| crystal | symmetry | case | method | remark | result | experiment |
|---|---|---|---|---|---|---|
| PrCo2Ga | P2/m | - | r2SCAN meta-GGA | - | volume 17.8 Å³ per atom | PrCo2Ga (Pmma): volume = 17.41 Å³/atom (diffraction) |
| ordered MgGa0.5Al1.5 | R-3m | - | r2SCAN meta-GGA | metallic, and in good metals electrons carry most of the heat | bulk over shear modulus 2.27; longitudinal sound speed 5.97 km/s; transverse sound speed 3.15 km/s; mean sound speed 3.52 km/s; Debye temperature 398 K; minimum lattice thermal conductivity 0.99 W/(m K) | - |
| TiTa3Nb2 | Cmmm | - | r2SCAN meta-GGA | - | shear modulus 43.0 GPa; Young's modulus 119 GPa; Poisson ratio 0.38; density 12 g/cm³; hydrostatic bulk modulus 169 GPa; universal anisotropy index 0.03 | - |
| K2AgAuSe2 | P-6m2 | - | WC | - | volume 26.8 Å³ per atom | - |
| BaZn(CO3)F2 | P63/m | Al dopant on a Zn site (Al_Zn), under the most favorable growth conditions for the defect | r²SCAN with HSE06 band edges | - | formation energy with Fermi level in mid gap 0.55 eV | - |
| monoclinic LaTaO4(100)/cubic AlAs(110) junction | - | - | r²SCAN+rVV10 | - | work of separation 1.27 J/m²; shortest distance across 1.85 Å; interface dipole -1.99 eV | - |
| AlAsSiS | - | In dopant on an Al site (In_Al) in a sheet, site fraction 1/12 | PBEsol+D3(BJ) | doubtful | electron affinity 3.95 eV | - |
| K2PdP2 | Cmcm | - | r²SCAN and r²SCAN+rVV10 | - | highest polar longitudinal frequency 468 cm-1 | - |
| Ba3TiSn2O9 | P-3m1 | electrons | HSE06 with spin–orbit coupling | - | highest power factor over relaxation time (300 K) 5.1 ×10¹⁰ W/(m K² s); highest power factor over relaxation time (600 K) 9.8 ×10¹⁰ W/(m K² s); highest power factor over relaxation time (900 K) 17 ×10¹⁰ W/(m K² s) | - |
| Sc3MgIn2(310) | C2/m | outermost layer Sc3MgIn2, subsurface Sc3MgIn2 | r2SCAN meta-GGA | - | outer atoms move out from slab middle (Mg) 0.09 Å | - |
| MgZr5 | P4/mmm | - | r2SCAN meta-GGA | - | volume 23.2 Å³ per atom | - |
| cubic perovskite BaNbO3 | Pm-3m | - | r2SCAN meta-GGA | - | field gradient Vzz (Ba) 0.00 ×10²¹ V/m²; field gradient Vzz (Nb) 0.00 ×10²¹ V/m²; field gradient Vzz (O) 0.81 ×10²¹ V/m²; field gradient's asymmetry (O) 0.00; quadrupole coupling size (O) 0.502 MHz; highest NQR line (O) 0.151 MHz | - |
| Y2Sc2Ge2C | I4/mmm | - | r2SCAN meta-GGA | - | field gradient Vzz (Ge) -2.50 ×10²¹ V/m²; field gradient's asymmetry (Ge) 0.00; quadrupole coupling size (Ge) 11.9 MHz; highest NQR line (Ge) 1.98 MHz; field gradient Vzz (C) 1.00 ×10²¹ V/m²; field gradient's asymmetry (C) 0.00 | - |
| BaAgZnF6 | C2 | - | r2SCAN meta-GGA | - | net magnetic moment 0.11 μB per atom | - |
| RbSr2IO6 | R-3 | - | r2SCAN meta-GGA | - | density 4.86 g/cm³; energy above competing phases 32 meV/atom; cohesive energy 4.13 eV/atom | - |
| ScZrGa | P63/mmc | - | r2SCAN meta-GGA | - | plasma frequency 1.79 eV; rms Fermi velocity 2.32 ×10⁵ m/s; resistivity times mean free path 37.8 ×10⁻¹⁶ Ω m²; lowest plasma frequency 1.70 eV; highest plasma frequency 1.97 eV; resistivity times mean free path along best axis 34.0 ×10⁻¹⁶ Ω m² | - |
| Na2HgF4(001) | C2/m | 5.1-Å-thick slab | DFT (PBEsol) | - | surface energy 0.24 J/m² | - |
| ordered ScAs0.5Sb0.5 | Imma | - | SevenNet-l3i5 (machine-learned potential) | - | shear modulus (Hill average) 30.37 GPa; Young's modulus (Hill average) 79.70 GPa; highest zone-centre vibration of the computed cell 223.1 cm⁻¹; energy relative to the P4/mmm order -24.43 meV/atom; Poisson's ratio (Hill average) 0.312; longitudinal speed of sound in a polycrystal 4.640 km/s | - |
| wurtzite beryllium monosulfide | - | at 3 gigapascals | HSE06 hybrid DFT | - | calculated smallest direct gap 6.286 eV | - |
| Mg2ZrIn3 | Cmmm | - | r2SCAN meta-GGA | - | nearest neighbours (Mg–In) 3.10 Å; nearest neighbours (Zr–In) 3.10 Å | - |
| CaCoOS | P63mc | - | r2SCAN meta-GGA | - | field gradient Vzz (Ca) 4.49 ×10²¹ V/m²; field gradient's asymmetry (Ca) 0.02; quadrupole coupling size (Ca) 4.43 MHz; highest NQR line (Ca) 0.949 MHz; field gradient Vzz (Co) 3.15 ×10²¹ V/m²; field gradient's asymmetry (Co) 0.37 | - |
| RbAuBr3 | C2/m | valence-band holes | HSE06 with spin–orbit coupling | - | Seebeck coefficient at 300 K (doping 1e+18 per cm³) 461 μV/K; Seebeck coefficient at 300 K (doping 1e+19 per cm³) 271 μV/K; Seebeck coefficient at 300 K (doping 1e+20 per cm³) 124 μV/K; Seebeck coefficient at 300 K (doping 1e+21 per cm³) 35 μV/K | - |
| Y2SnTe | R-3m | - | r²SCAN+rVV10 | - | bulk modulus 58 GPa | - |
| MgZr3Co4 | R-3m | - | r²SCAN with spin–orbit coupling | - | spin magnetisation 0.22 T | - |
| TiTaP2 | P-3m1 | - | r2SCAN meta-GGA | - | bulk modulus 165 GPa | - |
| antimony trisulfate (Sb2(SO4)3) | P21/c | C dopant on an O site (C_O), 4e (0.16, 0.56, 0.4) | r²SCAN with HSE06 band edges | further charges may be stable | transition level above valence band (+2/0) 2.52 eV; transition level below conduction band (+2/0) 3.06 eV; transition level above valence band (0/-2) 2.92 eV; transition level below conduction band (0/-2) 2.66 eV | - |
| C20H20O6 | P-1 | - | HSE06 hybrid DFT | - | calculated least direct gap 4.63 eV; calculated band gap with spin-orbit coupling 4.60 eV | - |
| SrCaCuGeSi2 | Fmmm | - | r2SCAN meta-GGA | - | states at the Fermi level 0.13 per eV per atom | - |
| FrB3H8 | Cmcm | - | r²SCAN+rVV10 | - | calculated band gap 6.29 eV | - |
| CsKPH | P3m1 | - | PBEsol+SOC | - | calculated band gap 0.85 eV | - |
| LaSc3Cu8 | P3m1 | - | r2SCAN meta-GGA | - | absorption of a small sphere in water (400 to 700 nm) 20 μm²/μm³; absorption of a small sphere in water (700 to 1350 nm) 4.9 μm²/μm³ | - |
| Ta4GaC2P | P-6m2 | - | MACE-MPA-0 (machine-learned potential) | - | lowest optical phonon at the zone centre (negative if imaginary) 67.98 cm⁻¹ | - |